Calculated properties

With r2SCAN meta-GGA, we obtain for double perovskite Gd<sub>2</sub>MgO<sub>6</sub>Ti a Néel point of 5.4 K, a T<sub>MF</sub> of 7.6 K, a Curie-Weiss temperature θ<sub>CW</sub> of -6.8 K, a magnon bandwidth of 0.60 meV and a maximum spin-wave velocity of 0.19 km/s.
Calculations on MgNi<sub>2</sub>V in P4/mmm with r2SCAN meta-GGA (remark: With all its spins parallel, the crystal lies 6.4 meV per spin above this order in r2SCAN, which is far less than in the model. So its spins don't follow the model, and none of these values can be relied on) yield a Néel point of 123 K, a T<sub>MF</sub> of 205 K, a Curie-Weiss temperature θ<sub>CW</sub> of -149 K, a magnon bandwidth of 214 meV, a maximum spin-wave velocity of 53 km/s and a minimum spin-wave velocity of 26 km/s.
Calculations on Cl<sub>4</sub>Li<sub>2</sub>Ni in Cmmm with r2SCAN+U yield a Néel point of 13 K, a T<sub>MF</sub> of 27 K, a Curie-Weiss temperature θ<sub>CW</sub> of 13 K, a magnon bandwidth of 15 meV, a maximum spin-wave velocity of 1.5 km/s and a minimum spin-wave velocity of 0.74 km/s.
Calculations on Fe<sub>3</sub>MnTe<sub>4</sub> in Cm with r2SCAN meta-GGA yield a Néel point of 510 K, a T<sub>MF</sub> of 1070 K, a Curie-Weiss temperature θ<sub>CW</sub> of -1030 K, a magnon bandwidth of 216 meV and a maximum spin-wave velocity of 34 km/s.
With r2SCAN meta-GGA, we obtain for K2NiF4-type CrO<sub>4</sub>Sr<sub>2</sub> a Néel point of 82 K, a T<sub>MF</sub> of 203 K, a Curie-Weiss temperature θ<sub>CW</sub> of -221 K, a magnon bandwidth of 55 meV and a maximum spin-wave velocity of 22 km/s. As measured, it has a Néel temperature of 112 K (roughly, by magnetisation, on a polycrystal).
Calculations on F<sub>6</sub>FeK<sub>3</sub> in Fm-3m with r2SCAN+U yield a Néel point of 0.83 K, a T<sub>MF</sub> of 1.1 K, a Curie-Weiss temperature θ<sub>CW</sub> of -1.6 K and a magnon bandwidth of 0.14 meV.
Calculations on grattarolaite (Fe<sub>3</sub>O<sub>7</sub>P) in R3m with r2SCAN+U yield a Néel point of 203 K, a T<sub>MF</sub> of 505 K, a Curie-Weiss temperature θ<sub>CW</sub> of -887 K, a magnon bandwidth of 66 meV, a maximum spin-wave velocity of 23 km/s and a minimum spin-wave velocity of 5.2 km/s. Experimentally, Fe3O7P (R3m) has a Néel temperature of 175 K (magnetic susceptibility).
Calculations on MoFeAs in Pnma with r2SCAN meta-GGA (remark: With all its spins parallel, the crystal lies 55 meV per spin above this order in r2SCAN, which is far less than in the model. So its spins don't follow the model, and none of these values can be relied on) yield a Néel point of 364 K, a T<sub>MF</sub> of 555 K, a Curie-Weiss temperature θ<sub>CW</sub> of -747 K, a magnon bandwidth of 185 meV, a maximum spin-wave velocity of 72 km/s and a minimum spin-wave velocity of 31 km/s.
Calculations on Ba<sub>2</sub>CuO<sub>6</sub>Ta in Fm-3m with r2SCAN meta-GGA yield a Néel point of 237 K, a T<sub>MF</sub> of 323 K, a Curie-Weiss temperature θ<sub>CW</sub> of -306 K, a magnon bandwidth of 99 meV and a maximum spin-wave velocity of 69 km/s.
Calculations on Tl3RuCl7 in Cm with r2SCAN+rVV10 yield a Néel point of 35 K, a T<sub>MF</sub> of 73 K, a Curie-Weiss temperature θ<sub>CW</sub> of -51 K, a magnon bandwidth of 22 meV, a maximum spin-wave velocity of 17 km/s and a minimum spin-wave velocity of 4.4 km/s.
Calculations on FFeNaO<sub>4</sub>S in C2/c with r2SCAN+U yield a Néel point of 18 K, a T<sub>MF</sub> of 68 K, a Curie-Weiss temperature θ<sub>CW</sub> of -70 K, a magnon bandwidth of 8.8 meV, a maximum spin-wave velocity of 4.7 km/s and a minimum spin-wave velocity of 0.97 km/s.
With r2SCAN meta-GGA, we obtain for FrMnTe<sub>3</sub>Y in Cmcm a Néel point of 92 K, a T<sub>MF</sub> of 189 K, a Curie-Weiss temperature θ<sub>CW</sub> of -224 K, a magnon bandwidth of 22 meV and a maximum spin-wave velocity of 15 km/s.
Calculations on Mn2PaO6 in I4/mmm with r2SCAN meta-GGA yield a Néel point of 500 K, a T<sub>MF</sub> of 768 K, a Curie-Weiss temperature θ<sub>CW</sub> of 220 K, a magnon bandwidth of 175 meV, a maximum spin-wave velocity of 30 km/s and a minimum spin-wave velocity of 5.6 km/s.
With r2SCAN meta-GGA, we obtain for C<sub>2</sub>MnN<sub>2</sub>S<sub>2</sub> in C2/m a Néel point of 100 K, a T<sub>MF</sub> of 183 K, a Curie-Weiss temperature θ<sub>CW</sub> of -212 K, a magnon bandwidth of 21 meV, a maximum spin-wave velocity of 17 km/s and a minimum spin-wave velocity of 3.0 km/s. In the lab, it shows a Néel temperature of 28 K (from the magnetic susceptibility, on a powder) and a Curie-Weiss temperature of -115 K (from the magnetic susceptibility, on a powder).
With r2SCAN meta-GGA, we obtain for Y6CrSi2S14 in P1 a Néel point of 5.9 K, a T<sub>MF</sub> of 15 K, a Curie-Weiss temperature θ<sub>CW</sub> of -13 K, a magnon bandwidth of 2.0 meV, a maximum spin-wave velocity of 1.5 km/s and a minimum spin-wave velocity of 0.44 km/s.
Calculations on Bi<sub>2</sub>MgMnO<sub>6</sub> in P2<sub>1</sub>/c with r2SCAN+U yield a Néel point of 13 K, a T<sub>MF</sub> of 19 K, a Curie-Weiss temperature θ<sub>CW</sub> of -12 K, a magnon bandwidth of 4.9 meV, a maximum spin-wave velocity of 2.0 km/s and a minimum spin-wave velocity of 0.44 km/s.
Calculations on O<sub>8</sub>V<sub>3</sub>Zn<sub>2</sub> in C2/m with r2SCAN+U yield a Néel point of 18 K, a T<sub>MF</sub> of 105 K, a Curie-Weiss temperature θ<sub>CW</sub> of -25 K, a magnon bandwidth of 53 meV and a maximum spin-wave velocity of 7.0 km/s.
With r2SCAN meta-GGA, we obtain for NPtV<sub>2</sub> in P6<sub>3</sub>/mmc (remark: The state that began with all its spins parallel has lost its moments, and lies 1.5 meV per spin above this order in r2SCAN, which is far less than parallel spins do in the model. So its spins don't follow the model, and none of these values can be relied on) a Néel point of 84 K and a magnon bandwidth of 154 meV.
Calculations on CoPdTa in Cmcm with r2SCAN meta-GGA yield a Néel point of 450 K, a T<sub>MF</sub> of 552 K, a Curie-Weiss temperature θ<sub>CW</sub> of -173 K, a magnon bandwidth of 364 meV and a maximum spin-wave velocity of 100 km/s.
With r2SCAN+U, we obtain for MnTi2GeO6 in R3 a Néel point of 1.3 K, a T<sub>MF</sub> of 3.0 K and a Curie-Weiss temperature θ<sub>CW</sub> of -5.7 K.
With r2SCAN+U, we obtain for Cl<sub>4</sub>CoCu<sub>2</sub> in I-42m a Néel point of 1.0 K, a T<sub>MF</sub> of 2.3 K, a Curie-Weiss temperature θ<sub>CW</sub> of -2.1 K, a magnon bandwidth of 0.40 meV and a maximum spin-wave velocity of 0.32 km/s.
Calculations on AlCoO<sub>6</sub>Te in C2/c with r2SCAN+U yield a Néel point of 80 K, a T<sub>MF</sub> of 104 K, a Curie-Weiss temperature θ<sub>CW</sub> of -77 K, a magnon bandwidth of 15 meV, a maximum spin-wave velocity of 9.8 km/s and a minimum spin-wave velocity of 2.5 km/s.